Computed values

Mg$_8$SSe$_7$ (P3m1)
functional: SevenNet-0 (machine-learned potential)
bulk modulus K: 47 GPa

Os$_2$Ca$_2$O$_7$ (C2)
functional: HSE06 hybrid DFT
theoretical min. direct gap: 1.67 eV
observed: Os2Ca2O7 (weberite, orthorhombic, Imma): band gap 0.24 eV (20 K, optical reflectance)

Al$_4$Pd$_2$Y$_5$ (Pbam)
functional: r2SCAN meta-GGA
free-carrier plasma energy without interband screening: 2.70 eV
lowest principal unscreened plasma frequency: 1.52 eV
first (lowest) plasmon energy: 13.16 eV
plasmonic figure of merit −ε′/ε″ at 633 nm: 0.03
opaque-surface solar absorptance α$_{sol}$: 43 %
visible light transmittance of a 10 nm film: 24 %

CdCsP$_3$O$_9$ (Pnma), F$_{\mathrm{O}}$ center, Wyckoff 4c, x = 0.36, y = 0.25, z = 0.57, in the chemical potential limit that most favors the defect
functional: r2SCAN with HSE06 band edges
formation energy (charge +1, Fermi level at VBM): -2.53 eV
formation energy (charge -1, Fermi level at VBM): 5.81 eV

InTe$_2$ (C2/m)
functional: r2SCAN+rVV10
modulus of rigidity (G): 12.2 GPa
elastic modulus (E): 32.0 GPa
Poisson's coefficient ν: 0.30
crystallographic density D$_x$: 6.29 g/cc
K: 25.0 GPa
A^U: 1.3

Pt$_4$Fe (I4/m), (110) surface plane, terminated by half a plane of Fe over Pt
functional: r2SCAN meta-GGA
Δz of surface Fe (positive away from the slab center): -0.32 Å

F-43m BeTe(110) on I-42d CdSnP2(110), fit 4
functional: r2SCAN+rVV10
remark: this method missed its lab check
E$_v$(film) - E$_v$(substrate): -0.07 eV
E$_c$(film) - E$_c$(substrate): 1.13 eV

ScNb2B4 (Immm), (100) surface, 7.8 Å film
functional: PET-OMAD-S (machine-learned potential)
surface energy per unit area: 3.44 J/m²

BaSn2Bi (Cm)
functional: r2SCAN+rVV10
elastic constant C$_{44}$: 13.8 GPa
elastic constant C$_{55}$: 16.2 GPa
elastic constant C$_{66}$: 16.3 GPa
elastic constant C$_{15}$: -4.2 GPa
elastic constant C$_{25}$: 4.4 GPa
elastic constant C$_{35}$: 2.0 GPa

Zn$_2$MoO$_7$Te (P2$_1$)
functional: r2SCAN meta-GGA
high-frequency dielectric constant ε$_∞$: 3.82
ε$_0$ − ε$_∞$: 6.46
refractive index (RI): 1.95
double refraction: 0.071
R (below E$_g$): 0.104
clamped-ion polarisability: 18.0 Å³ per formula unit

Ni3Fe (P63/mmc)
functional: PBEsol+SOC
remark: doubtful: it includes the strain energy of another functional's geometry
relative total energy (Pm$\bar{3}$m phase taken as zero): 7.74 meV/atom

SrCuMgP$_2$O$_8$ (P$\bar{1}$)
functional: r2SCAN meta-GGA
elastic constant C$_{11}$: 169 GPa
elastic constant C$_{12}$: 66.7 GPa
elastic constant C$_{13}$: 58.3 GPa
elastic constant C$_{22}$: 179 GPa
elastic constant C$_{23}$: 66.3 GPa
elastic constant C$_{33}$: 158 GPa

FrAlO2 (Fd-3m)
functional: r2SCAN meta-GGA
theoretical min. direct gap: 4.90 eV
theoretical energy gap including spin-orbit interaction: 4.91 eV
theoretical lowest direct energy gap with spin–orbit effects: 4.91 eV

WRh5Pt6 (Immm)
functional: r2SCAN meta-GGA
ρλ along the worst axis: 10.7 ×10⁻¹⁶ Ω m²

stannite ZnCu$_2$GeSe$_4$, ε$_{biax}$ = +2% in the (001) plane
functional: TASK
theoretical band gap E$_g$: 0.37 eV
observed: unstrained ZnCu2GeSe4 (phase not stated): band gap 1.57 eV (300 K, direct, average or recommended value)

AlCuTeSe (Cc), F$_{\mathrm{Se}}$ center, defect formation energy minimized over growth conditions
functional: r2SCAN with HSE06 band edges
remark: further charges may be stable
formation energy (charge +1, Fermi level at VBM): 1.39 eV
formation energy (charge -1, Fermi level at VBM): 4.09 eV

LaPd3Ge (Cmcm)
functional: r2SCAN meta-GGA
C$_{abs}$/V of a small sphere in water (400–700 nm): 17 μm²/μm³
C$_{abs}$/V of a small sphere in water (700–1350 nm): 5.3 μm²/μm³

crystalline MoPt–Al$_2$O$_3$ interface, interfacial oxygen 2 nm⁻²
functional: r2SCAN meta-GGA
remark: a learned potential made the glass
Φ$_m$,vac (separated metal slab): 5.103 eV
unrelaxed work of adhesion: 2.122 J/m²

BiNa$_2$SbTe$_4$ (P2/m), Pb$_{\mathrm{Sb}}$ center, 1 in every 4 substituted
functional: r2SCAN meta-GGA
unit-cell parameter a: 7.697 Å
b lattice parameter: 4.444 Å
c lattice constant: 8.033 Å
average of the 6 shortest interatomic distances from the doping site: 3.235 Å
volumetric strain based on volume per atom: 0.357 %

Ag$_2$PdMg$_3$Y$_3$ (P$\bar{6}$2m)
functional: r2SCAN meta-GGA
N(E$_F$): 0.97 per eV per atom

HoTaO4 (C2/c), O vacancy, site 8f at 0.24 0.47 0.21, in the growth that favours it most
functional: r2SCAN with HSE06 band edges
formation energy with the Fermi level at midgap: 0.13 eV

In$_2$KRbCl$_4$ (P2/m)
functional: r2SCAN+rVV10
mean net atomic charge of Rb from Bader analysis: 0.84 e
mean net atomic charge of K from Bader analysis: 0.85 e
mean net atomic charge of In from Bader analysis: 0.78 e
mean net atomic charge of Cl from Bader analysis: -0.81 e

OsSr$_3$K$_3$O$_8$ (R$\bar{3}$m)
functional: HSE06 hybrid DFT
size of the largest magnetic moment inside any osmium atomic sphere: 0.45 Bohr magnetons

Pd$_3$MgSr$_2$Ge$_4$ (P$\bar{4}$m2)
functional: r2SCAN meta-GGA
orbital-resolved DOS at E$_F$ for Sr 4d (eV⁻¹ per Sr atom): 0.41
orbital-resolved DOS at E$_F$ for Pd 4d (eV⁻¹ per Pd atom): 0.32
orbital-resolved DOS at E$_F$ for Ge 4s (eV⁻¹ per Ge atom): 0.064
orbital-resolved DOS at E$_F$ for Ge 4p (eV⁻¹ per Ge atom): 0.61